First-principles data

PBEsol+DMFT predicts that La2Rh3Au (R-3m, no. 166) has an electronic specific heat coefficient C_el/T of 12.270 mJ/(mol K²).
PBEsol+DMFT gives VSCl (C2/m, no. 12) (-1.6% uniaxial strain along [010]) an electronic specific heat coefficient C_el/T of 11.838 mJ/(mol K²).
PBEsol+DMFT gives ordered NbSe1.5Te0.5 (P-6m2, no. 187) an electronic specific heat coefficient C_el/T of 10.296 mJ/(mol K²).
PBEsol+DMFT gives Lu3ScTi2Co6 (Cm, no. 8) an electronic specific heat coefficient C_el/T of 40.73 mJ/(mol K²).
PBEsol+DMFT gives TiWAg3Al3 (Pmmm, no. 47) an electronic specific heat coefficient C_el/T of 14.616 mJ/(mol K²).
PBEsol+DMFT gives YCoGe (P4/nmm, no. 129) an electronic specific heat coefficient C_el/T of 7.947 mJ/(mol K²). As measured, YCoGe (Pnma) has a Sommerfeld coefficient of 6.6 mJ/(mol K²) (below 10 K, from the specific heat, on a single crystal).
PBEsol+DMFT predicts that Sc4Ir2CoNi (C2/m, no. 12) has an electronic specific heat coefficient C_el/T of 15.792 mJ/(mol K²).
PBEsol+DMFT gives MnIr (Pmma, no. 51) (remark: not the ground state) an electronic specific heat coefficient C_el/T of 6.296 mJ/(mol K²).
PBEsol+DMFT predicts that Y2CoPdC (P4/mmm, no. 123) has an electronic specific heat coefficient C_el/T of 7.360 mJ/(mol K²).
PBEsol+DMFT predicts that CaAlNi4 (F-43m, no. 216) has an electronic specific heat coefficient C_el/T of 14.868 mJ/(mol K²).
PBEsol+DMFT gives TaTi2C (Cmmm, no. 65) an electronic specific heat coefficient C_el/T of 8.760 mJ/(mol K²).
PBEsol+DMFT predicts that Ti2ZrVGe2 (P-4m2, no. 115) (-0.5% biaxial strain in the (001) plane) has an electronic specific heat coefficient C_el/T of 18.300 mJ/(mol K²).
PBEsol+DMFT gives LaScNi2Sn2 (P-3m1, no. 164) (+2.25% shear strain between [11-20] and [0001]) an electronic specific heat coefficient C_el/T of 7.608 mJ/(mol K²).
PBEsol+DMFT predicts that TiAlO3 (R-3) (+1.5% biaxial strain in the (0001) plane) has an electronic specific heat coefficient C_el/T of 27.620 mJ/(mol K²).
PBEsol+DMFT gives NiIn2 (Fm-3m, no. 225) an electronic specific heat coefficient C_el/T of 3.450 mJ/(mol K²).
PBEsol+DMFT gives CoCuPt2NiAl5 (Amm2, no. 38) an electronic specific heat coefficient C_el/T of 15.90 mJ/(mol K²).
PBEsol+DMFT gives Ti4CuAg (P4/mmm) an electronic specific heat coefficient C_el/T of 10.692 mJ/(mol K²).
PBEsol+DMFT predicts that Ti2Sn (I4/mmm, no. 139) has an electronic specific heat coefficient C_el/T of 9.672 mJ/(mol K²).
PBEsol+DMFT gives Hf2V3Ni (R-3m, no. 166) an electronic specific heat coefficient C_el/T of 17.808 mJ/(mol K²).
PBEsol+DMFT gives the (001) face of Ni3Cu4 (C2/m, no. 12) (5.2 Å film) an electronic specific heat coefficient C_el/T of 56.294 mJ/(mol K²).
PBEsol+DMFT gives LaRu (Pm-3m, no. 221) an electronic specific heat coefficient C_el/T of 3.874 mJ/(mol K²).
PBEsol+DMFT predicts that TiVGe (I4/mmm, no. 139) (+0.5% uniaxial strain along [100]) has an electronic specific heat coefficient C_el/T of 4.908 mJ/(mol K²).
PBEsol+DMFT predicts that MAX-phase Cr2AlC has an electronic specific heat coefficient C_el/T of 9.156 mJ/(mol K²). Experiment gives it a Sommerfeld coefficient of 17.148 mJ/(mol K²) (Cr2AlC type, specific heat).
PBEsol+DMFT predicts that Ti3Ru2Ir (I4/mmm) (+1.2% biaxial strain in the (001) plane) has an electronic specific heat coefficient C_el/T of 12.066 mJ/(mol K²).
PBEsol+DMFT predicts that ScZrCoZn (P4mm, no. 99) has an electronic specific heat coefficient C_el/T of 14.408 mJ/(mol K²).
PBEsol+DMFT predicts that NbPtAl2 (P4/mmm) has an electronic specific heat coefficient C_el/T of 5.048 mJ/(mol K²).
PBEsol+DMFT predicts that MoIn (P21/m) has an electronic specific heat coefficient C_el/T of 3.494 mJ/(mol K²).
PBEsol+DMFT predicts that V4SiSe8 (F-43m) has an electronic specific heat coefficient C_el/T of 74.84 mJ/(mol K²).
PBEsol+DMFT predicts that the (010) face of VPd5 (Cmmm, no. 65) (5.7 Å film) has an electronic specific heat coefficient C_el/T of 16.050 mJ/(mol K²).
PBEsol+DMFT gives MoTi2Al (Fm-3m, no. 225) an electronic specific heat coefficient C_el/T of 8.628 mJ/(mol K²).
PBEsol+DMFT predicts that CoPtNi4 (Pm, no. 6) has an electronic specific heat coefficient C_el/T of 116.40 mJ/(mol K²).
PBEsol+DMFT gives W3Ag2Ni (P4/mmm, no. 123) an electronic specific heat coefficient C_el/T of 11.760 mJ/(mol K²).